First-principles data

C24H16 [P21, #4], pressure: 4 GPa
functional: HISS
calculated VBM–CBM gap: 1.12 eV
measured: C24H16 (P21): optical gap = 2.21 eV (film, UV-vis absorption onset)

SrMgAg intermetallic [P4/nmm, #129], (100) facet, 6.8 Å slab
functional: HSE06 hybrid DFT
calculated VBM–CBM gap: 0.00 eV

CaY3Pt4Cd2 intermetallic [C2, #5]
functional: HSE06 hybrid DFT
calculated VBM–CBM gap: 0.00 eV

Y2Mo1.75Ti0.25O7 [I41/a], random alloy
functional: HSE06 hybrid DFT
calculated VBM–CBM gap: 1.13 eV

barium yttrium cobalt oxide (BaYCo2O5) [P1, #1]
functional: HSE06 hybrid DFT
calculated VBM–CBM gap: 0.00 eV

Gd(SO4)(OH) [P21/c]
functional: HSE06 hybrid DFT
calculated VBM–CBM gap: 7.49 eV

Ba2NiTe4O10Cl2 [P-1, #2]
functional: HSE06 hybrid DFT
calculated VBM–CBM gap: 4.51 eV

C26H28CoN4O12 [P-1, #2]
functional: HSE06 hybrid DFT
calculated VBM–CBM gap: 3.63 eV

MgIn9 intermetallic [R-3m, #166]
functional: r2SCAN+rVV10
calculated VBM–CBM gap: 0.00 eV

Y2AsO [R-3m, #166]
functional: r2SCAN meta-GGA
calculated VBM–CBM gap: 0.00 eV

Kr [Fm-3m, #225]
functional: HSE03
calculated VBM–CBM gap: 8.37 eV
measured: Kr (solid, Fm-3m): band gap = 11.6 eV (single crystal)

magnesium cadmium iodide (Mg2CdI6) [C2/m, #12]
functional: HSE06+D3
calculated VBM–CBM gap: 3.47 eV

Mg3HfTi2Ag6 intermetallic [Cmmm, #65], uniaxial strain ∥ [100]: +2%
functional: PBEsol+DMFT
calculated VBM–CBM gap: 0.00 eV

ZrTi2Al5 intermetallic [I4/mmm, #139]
functional: r2SCAN meta-GGA
calculated VBM–CBM gap: 0.00 eV

Lu2O2Se(11-20) surface [P-3m1, #164], 3.7 Å slab
functional: DFT (PBEsol)
calculated VBM–CBM gap: 2.10 eV

Pb3Be3S2Se4 [Cm]
functional: r2SCAN meta-GGA
calculated VBM–CBM gap: 1.27 eV

Re4S4Te3Se [R3m, #160], (0001) biaxial strain, ε∥ = +1%, ε⊥ = 0
functional: rSCAN
remark: doubtful: the gap is so narrow that the bands may be crossed or inverted
calculated VBM–CBM gap: 0.07 eV

AgNi4Sn intermetallic [F-43m, #216]
functional: rMS-RPBEl
calculated VBM–CBM gap: 0.00 eV

K3AuSn4 intermetallic [Pmmn, #59]
functional: HSE06 hybrid DFT
calculated VBM–CBM gap: 0.83 eV

InSbSe3 [Pnma, #62]
functional: DD-RSH-CAM with spin-orbit coupling
calculated VBM–CBM gap: 1.64 eV
measured: band gap = 0.92 eV (optical measurement)

ErTmO2S [P3m1, #156]
functional: HSE06 hybrid DFT
remark: 4f levels left out
calculated VBM–CBM gap: 4.17 eV

ZrGeO4 [Pmn21, #31], lattice parameters set to TiGeO4 values
functional: DFT (PBEsol)
calculated VBM–CBM gap: 2.77 eV

RhAsSe [Pmn21, #31]
functional: HSE06 hybrid DFT
calculated VBM–CBM gap: 0.29 eV

aluminum tungsten oxide (Al6WO12) [R-3, #148], pressure: 4 GPa
functional: DSH
calculated VBM–CBM gap: 5.84 eV